Calculated properties

According to optB88-vdW, the potassium indium selenide KInSe2 (P-3m1, trigonal) has an atomic volume of 28 Å3/atom. When KInSe2 (C2/c) is measured, the volume is 31.17 Å³/atom (diffraction).